Calculated properties

Formula & Symmetry & Case & Functional & Remark & Calculated band-gap energy [eV] & experiment \\
\hline
trigonal CaLa$_{2}$Te$_{3}$ (calcium lanthanum telluride) & P$\bar{3}$m1, no. 164 & +3.6% [0001]/[1$\bar{1}$00] shear strain & HSE03 & - & 0.00 & - \\
SrPd3Sb2 & C2/m & - & r2SCAN meta-GGA & - & 0.00 & - \\
rhombohedral Sc$_{8}$CO$_{3}$S$_{3}$ & R$\bar{3}$m, no. 166 & - & HSE06 hybrid DFT & - & 0.00 & - \\
cubic Rh$_{2}$AuGe (rhodium gold germanide) & Fm$\bar{3}$m, no. 225 & at the lattice parameters of Rh$_{2}$CuGe & DFT-LDA & - & 0.00 & - \\
trigonal In$_{2}$H$_{2}$IBr$_{3}$ & P3m1, no. 156 & - & HSE06+D3(BJ) & - & 0.00 & - \\
WRu3 & Pm-3m & - & r2SCAN meta-GGA & - & 0.00 & - \\
Sr4La2MgRu2O12 & P4/nmm & - & HSE06 hybrid DFT & - & 0.00 & - \\
inverse spinel NiGa$_{2}$O$_{4}$ & Imma, no. 74 & - & HSE06 hybrid DFT & - & 3.59 & NiGa2O4 (alloy, Fd-3m): band gap = 3.8 eV (film, spectroscopic ellipsometry) \\
rhombohedral K$_{5}$Pa$_{3}$Se$_{8}$ (potassium protactinium selenide) & R$\bar{3}$m, no. 166 & - & HSE06 hybrid DFT & - & 0.32 & - \\
hexagonal ScZr$_{2}$Ge$_{6}$ (scandium zirconium germanide) & P6/mmm, no. 191 & - & HISS & - & 0.00 & - \\
In$_{0.5}$Y$_{0.5}$TaO$_{4}$ & P2/c, no. 13 & random mixed crystal & HSE06 hybrid DFT & - & 5.46 & - \\
orthorhombic Cu$_{2}$SnS$_{3}$ (copper tin sulfide) & Imm2, no. 44 & - & HSE06 hybrid DFT & doubtful & 0.48 & - \\
orthorhombic Os-Ga-Al compound OsGaAl & Fdd2, no. 43 & - & r2SCAN meta-GGA & - & 0.80 & - \\
hexagonal Mg-La-Pt-Pd compound Mg$_{3}$La$_{3}$Pt$_{2}$Pd & P$\bar{6}$2m, no. 189 & - & HSE06 hybrid DFT & - & 0.00 & - \\
pyrite-type SiAs$_{2}$ & - & r2SCAN-optimized structure & HLE17 & - & 0.00 & - \\
orthorhombic Sc-Ru-Pd compound Sc$_{6}$Ru$_{5}$Pd & Immm, no. 71 & - & r2SCAN meta-GGA & - & 0.00 & - \\
AlAs3BIn & Pm, No. 6 & - & HSE06 hybrid DFT & - & 0.54 & - \\
rhombohedral EuY(BO$_{3}$)$_{2}$ & R$\bar{3}$, no. 148 & - & HSE06 hybrid DFT & - & 3.02 & - \\
tetragonal Sc-Ru-Al compound ScRu$_{2}$Al$_{2}$ & P4/mbm, no. 127 & - & r2SCAN meta-GGA & - & 0.00 & - \\
(0 0 1)-oriented tetragonal Mn-Ga-Sn compound MnGaSn surface & I4/mmm, no. 139 & d$_{slab}$ = 6.1 Å & HSE06 hybrid DFT & - & 0.00 & - \\
tetragonal Sc-Ag-Sn compound Sc$_{2}$AgSn & P4/mmm, no. 123 & - & r2SCAN meta-GGA & - & 0.00 & - \\
triclinic C$_{15}$H$_{13}$BrO$_{4}$ & P$\bar{1}$, no. 2 & - & r2SCAN+rVV10 & - & 4.01 & - \\
Cu2GaAlS4 & I-4 & - & HSE06 hybrid DFT & - & 2.65 & - \\
monoclinic Li$_{3}$BrICl & Cc, no. 9 & under biaxial strain of +1.5% in the (100) plane, other dimensions fixed & HSE06 hybrid DFT & - & 5.42 & - \\